First-principles data

1. rock-salt CaSe in Fm-3m: LDA theoretical Eg (direct) 2.797 eV; vs experiment: smallest direct gap 4.9 eV (at an unstated temperature)
2. SnSe in R-3m: HSE06+D3 heat of formation -0.4 eV/atom; vs experiment: SnSe (Pnma): formation enthalpy -88.7 kJ/mol (298.15 K)
3. Ta3InC in Pm-3m: PBEsol heat of formation 0.0 eV/atom
4. Sr2RhTaO6 in P21/c: r2SCAN, of the electrons alone, at long wavelengths refractive index n 2.385, double refraction 0.007
5. rock-salt PbS, at 2 GPa: LDA vL (polycrystal) 3.864 km s⁻¹, transverse wave speed cT in a polycrystalline solid 2.108 km s⁻¹, ΘD (elastic) 242.2 K; vs experiment: PbS (Fm-3m) at ambient pressure: transverse speed of sound 1900 m/s (300 K, ultrasonic pulse-echo); PbS (NaCl type, Fm-3m) at ambient pressure: longitudinal speed of sound 3460 m/s, or 3.46 km/s; PbS (cubic, Fm-3m) at ambient pressure: Debye temperature 227 K (single crystal)
6. Cd2SSe in P-4m2, -1.6% biaxial strain in the (001) plane: revTPSS electron effective mass 0.10 m₀
7. CuSnO2 in P4mm, 2D slab, 3-layer: PBE+D3(BJ) (remark: doubtful) cleavage energy Ecl 0.4 J/m2
8. InSn7 in P-43m: r2SCAN, at 300 K with vibrations equilibrium volume at 300 K (r2SCAN + phonons) 35.57 Å3/atom